DFT results

We ran rVV10 on V2Re2S3Te5 in P3m1 (remark: doubtful) and found that its highest spin moment of any atom is 0.882 μ_B.
When C6 Cs2 Li1 N6 Os1 in Fm-3m is calculated with PBEsol+SOC (remark: doubtful: the run may have ended in a false, metastable or unconverged electronic or spin state), the highest spin moment of any atom is 0.250 μ_B and the maximum magnitude of the site-projected orbital moment is 0.218 μ_B.
When Fe1 La2 O6 Sc1 in P-1 is calculated with PBEsol (remark: not the ground state), the highest spin moment of any atom is 3.885 μ_B.
We ran r²SCAN on Ca1 O4 V2 in Fd-3m and found that its highest spin moment of any atom is 1.861 μ_B. As measured, Ca1 O4 V2 (antiferromagnetic low-temperature phase, P21/c) has an ordered moment of 1.06 μB (for V, neutron powder diffraction).
When LaCmBr₃Cl₃ in P-6 (-1.5% [11-20] uniaxial strain) is calculated with MVS, the highest spin moment of any atom is 6.573 μ_B.
When Co3 Se2 Sn2 in R-3m is calculated with PBEsol (remark: doubtful: the smearing may have much effect on the result), the highest spin moment of any atom is 0.290 μ_B.
When CoTiCl6 in R-3 (on the lattice of MnTiCl6) is calculated with PBEsol, the highest spin moment of any atom is 2.399 μ_B.
We ran r2SCANh on Cr1 F5 Mg1 in C2/c (↑↓↑↓ spin order) and found that its highest spin moment of any atom is 2.847 μ_B and its energy relative to the ferromagnetically initialized state is 0.698 meV per Cr atom.
When CoIn2TiO6 in R3 (+2.25% biaxial strain in the (0001) plane) is calculated with HSE12s, the highest spin moment of any atom is 2.762 μ_B.
We ran SCAN+rVV10 on AcCuF6 in C2/m (at 10 GPa) and found that its highest spin moment of any atom is 1.213 μ_B.
When wolframite-type NiMoO₄ (-2.4% [100] uniaxial strain) is calculated with r²SCAN (remark: not the ground state), the highest spin moment of any atom is 1.642 μ_B, the strain energy is 3.107 meV atom⁻¹ and the axial stress under uniaxial loading (tensile positive) is -3.929 GPa. In experiments on unstrained NiMoO4 (C2/m), the ordered moment is 1.45 μB (for Ni, 1.5 K, neutron powder diffraction).
We ran LDA on C1 N2 Ni1 in Cmcm and found that its highest spin moment of any atom is 1.067 μ_B.
We ran PBEsol on S2 Tb1 Tl1 in R-3m and found that its highest spin moment of any atom is 5.767 μ_B.
We ran GAM on F6 Ir1 K2 in P-3m1 and found that its highest spin moment of any atom is 0.720 μ_B.
We ran PBE0 on a neutral Br vacancy (V(Br)) in Br1 I2 Nb1 O1 in C2 (30-atom supercell) (remark: doubtful: differences from other cells or methods may come from unequal k-meshes, smearings or other settings) and found that its highest spin moment of any atom is 0.396 μ_B.
When Cr5 Ti3 in Im-3m is calculated with LDA (remark: doubtful: the smearing may have much effect on the result), the highest spin moment of any atom is 0.000 μ_B.